MACE-MPA-0 (a learned potential that was trained on PBE), at its own relaxed structure and not DFT's predicts that tolbachite (copper(II) chloride) has a formation energy from the elements of -0.50 eV atom⁻¹. In experiments on CuCl2 (C2/m), the formation enthalpy is -220.1 kJ/mol (298 K).
r²SCAN+rVV10 with HSE06 band edges predicts that a nitrogen-on-tellurium substitution (N_Te) in monoclinic gallium telluride (Wyckoff 4i, x = 0.34, y = 0, z = 0.32, growth conditions giving the defect its lowest formation energy) has a formation energy (charge 0, Fermi level at VBM) of 2.48 eV and a formation energy (charge -1, Fermi level at VBM) of 2.60 eV.
r²SCAN+rVV10 gives SrHg (100) on cubic TaN (100) a W_sep of 1.23 J/m^2, a minimum distance across the interface d_min of 2.49 angstrom and a V_CPD of 0.789 eV.
SevenNet-l3i5 (machine-learned potential) predicts that NbAu6Ag (space group C2/m, #12) has a formation energy from the elements of -0.05 eV atom⁻¹.
r²SCAN + SOC gives Cu2InGaTe4 (space group I-4, #82) (remark: The undoped crystal's own electrons and holes change the coefficient by 10 μV/K or more up to 10¹⁸ per cm³ at 600 K and up to 10¹⁹ at 900 K, and the second set's often at heavier doping and lower temperature too. Those values, of which some even have their sign reversed, hang on the gap, and on giving electrons and holes the same relaxation time. r2SCAN usually makes a gap too narrow. HSE06 gives these bands a gap of 1.00 eV) an intrinsic S_aa(300 K) of -577 μV/K, an intrinsic S_aa(600 K) of -285 μV/K, an intrinsic S_aa(900 K) of -190 μV/K, a Seebeck tensor component S_cc at 300 K without doping of -541 μV/K, a Seebeck tensor component S_cc at 600 K without doping of -243 μV/K and a Seebeck tensor component S_cc at 900 K without doping of -120 μV/K.
PBEsol predicts that NbAu2Zn (space group Fm-3m, #225) has a lowest q = 0 optical phonon frequency ν_opt (minus sign if imaginary) of 95.84 cm⁻¹.
r²SCAN+rVV10 predicts that a titanium-on-manganese substitution (Ti_Mn) in MnCoNi2 (space group P4/mmm, #123) (1 out of 8) (remark: doubtful: it includes the strain energy of another functional's geometry) has a substitutional energy of -0.50 eV.
r²SCAN+rVV10 predicts that KBeCl3 (space group C2/m, #12) has a 46 component of the elastic stiffness tensor in Voigt notation of 0.8 GPa.
r²SCAN+rVV10 predicts that TiGa3 (112) on MgH2 (100) (remark: this method failed a lab check: work of separation) has a W_sep of 1.15 J/m^2.
HSE06 gives Sr4La2Bi2Mg3NiTa4O24 (space group P-1, #2) a theoretical bandgap energy of 4.72 eV.
MACE-MPA-0 (machine-learned potential) predicts that Al2CoCu2 (space group I4/mmm, #139) has a bulk modulus B of 152 GPa.
r2SCAN gives Y3IrPtIn3 (space group P-6, #174) a bandwidth of hyperbolic dispersion of 0.00 eV and an average imaginary part of the interband relative permittivity (800–2500 nm) of 44.
r²SCAN + SOC predicts that holes in Cu3VTe2Se2 (space group Cmm2, #35) (remark: The undoped crystal's own electrons and holes change the coefficient by 10 μV/K or more up to 10¹⁸ per cm³ at 600 K and up to 10¹⁹ at 900 K, and the second set's often at heavier doping and lower temperature too. Those values hang on the gap, and on giving electrons and holes the same relaxation time. r2SCAN usually makes a gap too narrow) has a thermopower at 900 K for a doping level of 1e+18 cm⁻³ of 315 μV/K, a thermopower at 900 K for a doping level of 1e+19 cm⁻³ of 371 μV/K, a thermopower at 900 K for a doping level of 1e+20 cm⁻³ of 248 μV/K and a thermopower at 900 K for a doping level of 1e+21 cm⁻³ of 120 μV/K.
r2SCAN gives Pd4Cu3Te (space group Fmmm, #69) a L* (CIELAB colour) of 81, an a* value of -1, a colour coordinate b* of 8 and a C*_ab of 8.
r²SCAN with HSE06 band edges predicts that N on O's site in PdB2O4 (space group I-42d) (site 16e at 0.07 0.66 0.25, in the growth that favours it most) has an E_form (E_F at midgap) of 3.28 eV.
r2SCAN predicts that Sr2GaSn (space group P2_1/m, #11) (remark: metallic, and in good metals electrons carry most of the heat) has a K/μ of 1.37, a longitudinal wave speed c_L of 3.90 km s⁻¹, a transverse wave speed c_T of 2.37 km s⁻¹, a Debye sound velocity v_D of 2.62 km s⁻¹, a Debye temp. of 244 K and a minimum lattice thermal conductivity of 0.47 W/(m K).
r2SCAN predicts that Y12Ni6Ga (space group Im-3) has a n(Y 4d) per atom summed over filled states of 2.1, a centroid of the occupied Y 4d PDOS (E_F = 0) of -1.54 eV, a n(Ni 3d) per atom summed over filled states of 8.9, a centroid of the occupied Ni 3d PDOS (E_F = 0) of -2.04 eV, a n(Ga 4s) per atom summed over filled states of 1.3 and a centroid of the occupied Ga 4s PDOS (E_F = 0) of -5.90 eV.
r2SCAN gives CaMg5S6 (space group C2/m) a mean polar LO phonon energy of 47 meV.
HSE06 gives S on N's site in YSc2N3 (space group P-3m1) (site 1b at 0 0 0.5) a transition level ε(+1/0) measured from the VBM of 0.91 eV and a transition level ε(+1/0) measured down from the CBM of 0.00 eV.
r²SCAN+U predicts that cubic perovskite strontium manganite has a mean atomic volume of 11.0 Å^3/atom. When SrMnO3 (P63/mmc) is measured, the volume is 11.64 Å³/atom (diffraction).
SCAN gives KNaIn2I3Br (space group Pm) (remark: doubtful: it includes the strain energy of another functional's geometry) an E_mix (ref. KNaIn2I4 and KNaIn2Br4, both P2/m) of 6.360 meV per atom.
r²SCAN with HSE06 band edges predicts that a carbon-on-arsenic substitution (C_As) in Ta4Co5As5 (space group I-4, #82) (Wyckoff site 8g, x = 0.09, y = 0.21, z = 0.75) has an emission bandwidth at 300 K for hole capture by a center of charge -1 of 0.29 eV.
HSE06 predicts that KCe2CuS5 (space group I4/mcm) has a theoretical direct band gap of 0.97 eV, a theoretical band gap including spin-orbit coupling of 0.79 eV and a theoretical direct band gap with SOC of 0.82 eV.
PBEsol predicts that IrIn2 (space group C2/m, #12) (+3% biaxial strain parallel to (001)) has a density of states within about 0.2 eV of the Fermi energy of 0.487 states/eV per atom and a mean in-plane stress (negative in compression) of 3.049 GPa.
r2SCAN predicts that Ti8Al4CN3 (space group P-3m1, #164) has an EFG tensor eigenvalue V_zz for C of 0.37 ×10²¹ V/m² and a (V_xx − V_yy)/V_zz at the C site of 0.00.
PBEsol predicts that TaTiMo2P4 (space group Amm2, #38) has a lowest q = 0 optical phonon frequency ν_opt (minus sign if imaginary) of 123.8 cm⁻¹, a dimensionless electron–phonon coupling λ_el-ph of 0.223 and a mean free path of electrons at 300 K of 9.134 nm.
HSE06 predicts that AuAsO4 (space group Cc, #9) has a theoretical direct band gap of 3.56 eV, a theoretical band gap including spin-orbit coupling of 3.48 eV and a theoretical direct band gap with SOC of 3.54 eV.
r2SCAN gives HfZrNb4 (space group F-43m, #216) a d_NN(Nb–Nb) of 2.77 angstrom, a shortest Hf–Nb distance of 3.24 angstrom and a shortest Zr–Nb distance of 3.24 angstrom.
r2SCAN predicts that VPd6Tl (space group P4/mmm, #123) has an EFG tensor eigenvalue V_zz for V of -2.25 ×10²¹ V/m², a (V_xx − V_yy)/V_zz at the V site of 0.00, a magnitude of C_Q(V) of 2.83 MHz, a highest V NQR frequency of 0.605 MHz, an EFG tensor eigenvalue V_zz for Tl of 6.63 ×10²¹ V/m² and a (V_xx − V_yy)/V_zz at the Tl site of 0.00.
PBEsol gives a phosphorus-on-silicon substitution (P_Si) (site 10 of 11) in Sn3Si11C2 (space group P3m1, #156) (2.27% P substitution) (remark: doubtful: the cells may differ in a second way, such as a distortion that only some of them made, so their differences needn't come from the stated change) a density of states within about 0.4 eV of the Fermi energy of 0.175 states/eV per atom.
r²SCAN+rVV10 predicts that NiAu2(NH3)2(CN)4 (space group C2/c) has a magnetic moment of 0.00 μB/atom.
r2SCAN predicts that MgHgSe2 (space group P1, #1) has a r²SCAN energy gap without spin-orbit interaction of 1.36 eV.